Within MACE-MPA-0 (machine-learned potential), intermetallic PdPtIn2 (space group Fm-3m, No. 225) (remark: without LO-TO splitting) is found to have a maximum zone-center phonon frequency (no LO-TO splitting) of 137 cm⁻¹. Within DFT-PBEsol, CuGe3NiO8 (space group Cm, No. 8) (biaxially strained by -2.25% in the (100) plane) (remark: without LO-TO splitting) is found to have a maximum zone-center phonon frequency (no LO-TO splitting) of 727 cm⁻¹. intermetallic Ta2NbGa2 (space group P4/mbm, No. 127) was studied in DFT-PBEsol (remark: without LO-TO splitting), where its maximum zone-center phonon frequency (no LO-TO splitting) equals 308 cm⁻¹. Within DFT-PBEsol, PdTe2 (space group P-3m1) (+2% uniaxial strain along [11-20], other dimensions held) (remark: without LO-TO splitting) is found to have a maximum zone-center phonon frequency (no LO-TO splitting) of 180 cm⁻¹. Within DFT-r2SCAN, cubic Laves phase Ir2La (remark: without LO-TO splitting) is found to have a maximum zone-center phonon frequency (no LO-TO splitting) of 188 cm⁻¹. HfTiO4 (space group P-1) was studied in DFT-r2SCAN (remark: without LO-TO splitting), where its maximum zone-center phonon frequency (no LO-TO splitting) equals 799 cm⁻¹. Within HSE06+D3, CS2 (space group Pnma, No. 62) (at 1 GPa) (remark: without LO-TO splitting) is found to have a maximum zone-center phonon frequency (no LO-TO splitting) of 1576 cm⁻¹. In experiments on CS2 (Cmce) at ambient pressure, the highest zone-centre phonon is 1530 cm⁻¹ (ATR infrared). Within PET-MAD-S 1.6 (machine-learned potential), NaMgLaAg (space group F-43m) (remark: without LO-TO splitting) is found to have a maximum zone-center phonon frequency (no LO-TO splitting) of 200 cm⁻¹.